GW (G0W0@HSE06) gives ScGaN2 [#65] a calculated lowest direct bandgap of 2.277 eV.
WC gives BaC2 (barium carbide) [#12] a calculated lowest direct bandgap of 2.232 eV.
rVV10 gives Fr2LuAgBr6 [#225] (-0.75% uniaxial strain along [110]) a calculated lowest direct bandgap of 3.126 eV.
HSE12s predicts that Mg4CdSnS6 [P2/m] has a calculated lowest direct bandgap of 2.746 eV.
TASK predicts that NiAs-type BaO [P63/mmc] has a calculated lowest direct bandgap of 3.913 eV. Experimentally, BaO (NaCl type, Fm-3m) has a smallest direct gap of 3.98 eV (single crystal, 2 K, direct gap at X point).
HSE06 hybrid DFT gives Ga2AlP3 [#21] (on the lattice of Ga2AlAs3) a calculated lowest direct bandgap of 2.139 eV.
BEEF-vdW predicts that scheelite-type calcium molybdate has a calculated lowest direct bandgap of 3.398 eV. In experiments on CaMoO4 (I41/a), the band gap is 4.5 eV (tetragonal scheelite, single crystal, optical absorption).
HSE06+D3 predicts that C11H7N [#4] (at 6 GPa) has a calculated lowest direct bandgap of 3.158 eV.
HSE06+D3(BJ) predicts that 1T-hafnium diselenide [#164] has a calculated lowest direct bandgap of 2.025 eV and a relative total energy (Pnma phase taken as zero) of -159.3 meV per atom. When it is measured, the smallest direct gap is 2.02 eV (1T, reflectivity).
r²SCAN-L predicts that Sr4PBiO [#107] has a calculated lowest direct bandgap of 1.372 eV.
TASK predicts that Zr2N2Se [P63/mmc] (at 4 GPa) has a calculated lowest direct bandgap of 2.251 eV.
HSE06 hybrid DFT predicts that SrV2O6 [C2/m] (at 4 GPa) has a calculated lowest direct bandgap of 4.083 eV.